DFT results

| crystal | symmetry | system | observed | functional | remark | result |
|---|---|---|---|---|---|---|
| ZrZnAl2 | P4/mmm | - | - | r2SCAN | metallic, and in good metals electrons carry most of the heat | electronic thermal conductivity by Wiedemann Franz at 300 K 110 W/(m K); bulk over shear modulus 1.30; longitudinal sound speed 6.58 km/s; transverse sound speed 4.05 km/s; mean sound speed 4.47 km/s; Debye temperature 521 K; minimum lattice thermal conductivity 1.3 W/(m K) |
| tetragonal Ti<sub>2</sub>MoAl | P4/mmm | - | - | r2SCAN | metallic, and in good metals electrons carry most of the heat | electronic thermal conductivity by Wiedemann Franz at 300 K 27 W/(m K); bulk over shear modulus 2.28; longitudinal sound speed 6.37 km/s; transverse sound speed 3.35 km/s; mean sound speed 3.75 km/s; Debye temperature 442 K; minimum lattice thermal conductivity 1.1 W/(m K) |
| orthorhombic Sc<sub>3</sub>Cu<sub>4</sub>Si<sub>4</sub> | Immm | - | - | r2SCAN | metallic, and in good metals electrons carry most of the heat | electronic thermal conductivity by Wiedemann Franz at 300 K 44 W/(m K); bulk over shear modulus 1.44; longitudinal sound speed 6.98 km/s; transverse sound speed 4.19 km/s; mean sound speed 4.64 km/s; Debye temperature 561 K; minimum lattice thermal conductivity 1.4 W/(m K) |
| delta-Ni<sub>2</sub>Al<sub>3</sub> | P-3m1 | at 300 kelvin | - | r2SCAN | metallic, and in good metals electrons carry most of the heat; the lattice part leaves out scattering by electrons, so may be too high | electronic thermal conductivity by Wiedemann Franz at 300 K 150 W/(m K); lattice thermal conductivity (a) 14 W/(m K); lattice thermal conductivity (b) 14 W/(m K); lattice thermal conductivity (c) 13 W/(m K) |
| NbRhCu4 | F-43m | - | - | r2SCAN | metallic, and in good metals electrons carry most of the heat | electronic thermal conductivity by Wiedemann Franz at 300 K 28 W/(m K); bulk over shear modulus 2.41; longitudinal sound speed 5.70 km/s; transverse sound speed 2.95 km/s; mean sound speed 3.30 km/s; Debye temperature 422 K; minimum lattice thermal conductivity 1.2 W/(m K) |
| tetragonal NbGa<sub>2</sub>Al | I-4m2 | - | - | r2SCAN | metallic, and in good metals electrons carry most of the heat | electronic thermal conductivity by Wiedemann Franz at 300 K 34 W/(m K); bulk over shear modulus 1.30; longitudinal sound speed 6.39 km/s; transverse sound speed 3.94 km/s; mean sound speed 4.34 km/s; Debye temperature 517 K; minimum lattice thermal conductivity 1.3 W/(m K) |
| Nb4AuIn | Cmmm | - | - | r2SCAN | metallic, and in good metals electrons carry most of the heat | electronic thermal conductivity by Wiedemann Franz at 300 K 36 W/(m K); bulk over shear modulus 2.63; longitudinal sound speed 4.90 km/s; transverse sound speed 2.46 km/s; mean sound speed 2.76 km/s; Debye temperature 312 K; minimum lattice thermal conductivity 0.79 W/(m K) |
| tetragonal LaCoPO (lanthanum cobalt oxyphosphide) | P4/nmm | - | - | r2SCAN | metallic, and in good metals electrons carry most of the heat | electronic thermal conductivity by Wiedemann Franz at 300 K (PBEsol) 26 W/(m K); bulk over shear modulus 1.87; longitudinal sound speed 5.46 km/s; transverse sound speed 3.05 km/s; mean sound speed 3.40 km/s; Debye temperature 398 K; minimum lattice thermal conductivity 1.0 W/(m K) |
| orthorhombic Pd<sub>5</sub>Al | Pnma | - | - | r2SCAN | metallic, and in good metals electrons carry most of the heat | electronic thermal conductivity by Wiedemann Franz at 300 K (PBEsol) 79 W/(m K); bulk over shear modulus 3.24; longitudinal sound speed 4.87 km/s; transverse sound speed 2.28 km/s; mean sound speed 2.57 km/s; Debye temperature 312 K; minimum lattice thermal conductivity 0.88 W/(m K) |
| Nb<sub>2</sub>CAs MAX phase | - | - | Debye temperature = 520 K (211 MAX phase, calorimetric) | r2SCAN | metallic, and in good metals electrons carry most of the heat | electronic thermal conductivity by Wiedemann Franz at 300 K 41 W/(m K); bulk over shear modulus 1.66; longitudinal sound speed 7.03 km/s; transverse sound speed 4.06 km/s; mean sound speed 4.51 km/s; Debye temperature 552 K; minimum lattice thermal conductivity 1.4 W/(m K) |
| tetragonal BaPtSi<sub>3</sub> | I4mm | - | Debye temperature = 370 K (polycrystal, calorimetric, low-temperature heat capacity) | r2SCAN | metallic, and in good metals electrons carry most of the heat | electronic thermal conductivity by Wiedemann Franz at 300 K 28 W/(m K); bulk over shear modulus 1.65; longitudinal sound speed 4.98 km/s; transverse sound speed 2.88 km/s; mean sound speed 3.20 km/s; Debye temperature 352 K; minimum lattice thermal conductivity 0.82 W/(m K) |
| tetragonal ordered PtCd<sub>0.5</sub>Zn<sub>0.5</sub> | P4/mmm | - | - | r2SCAN | metallic, and in good metals electrons carry most of the heat | electronic thermal conductivity by Wiedemann Franz at 300 K 210 W/(m K); bulk over shear modulus 2.83; longitudinal sound speed 4.14 km/s; transverse sound speed 2.03 km/s; mean sound speed 2.28 km/s; Debye temperature 272 K; minimum lattice thermal conductivity 0.73 W/(m K) |
| tetragonal Pd<sub>2</sub>PtZn | P4/mmm | - | - | r2SCAN | metallic, and in good metals electrons carry most of the heat | electronic thermal conductivity by Wiedemann Franz at 300 K 53 W/(m K); bulk over shear modulus 2.92; longitudinal sound speed 4.57 km/s; transverse sound speed 2.22 km/s; mean sound speed 2.49 km/s; Debye temperature 304 K; minimum lattice thermal conductivity 0.84 W/(m K) |
| MnFe3Al2 | Cmmm | - | - | r2SCAN | metallic, and in good metals electrons carry most of the heat | electronic thermal conductivity by Wiedemann Franz at 300 K (PBEsol) 26 W/(m K); bulk over shear modulus 1.94; longitudinal sound speed 6.03 km/s; transverse sound speed 3.33 km/s; mean sound speed 3.71 km/s; Debye temperature 474 K; minimum lattice thermal conductivity 1.3 W/(m K) |
| monoclinic Pd<sub>8</sub>Pt<sub>2</sub>Ga | C2/m | - | - | r2SCAN | metallic, and in good metals electrons carry most of the heat | electronic thermal conductivity by Wiedemann Franz at 300 K 31 W/(m K); bulk over shear modulus 3.92; longitudinal sound speed 4.47 km/s; transverse sound speed 1.95 km/s; mean sound speed 2.20 km/s; Debye temperature 267 K; minimum lattice thermal conductivity 0.77 W/(m K) |
| Ti2CN | P4/mmm | - | - | r2SCAN | metallic, and in good metals electrons carry most of the heat | electronic thermal conductivity by Wiedemann Franz at 300 K 48 W/(m K); bulk over shear modulus 1.32; longitudinal sound speed 10.5 km/s; transverse sound speed 6.43 km/s; mean sound speed 7.10 km/s; Debye temperature 989 K; minimum lattice thermal conductivity 2.8 W/(m K) |